Computed values

Crystal  Symmetry  Theory  Result  lab value
Sr2HgWO6  C2/m  HSE06  theoretical min. direct gap 3.40 eV  -
NbOCl2  C2  HSE06  theoretical min. direct gap 1.99 eV  -
Sn(NH3)2Br2  Imm2  HSE06  theoretical min. direct gap 2.92 eV  -
kesterite-type Cu2ZnGeSe4  -  HSE06  theoretical min. direct gap 1.16 eV; calculated density 5.45 g/cm3  band gap 1.38 eV (powder, diffuse reflectance); Cu2ZnGeSe4 (tetragonal): density 5.54 g/cm³ (calculated from lattice parameters)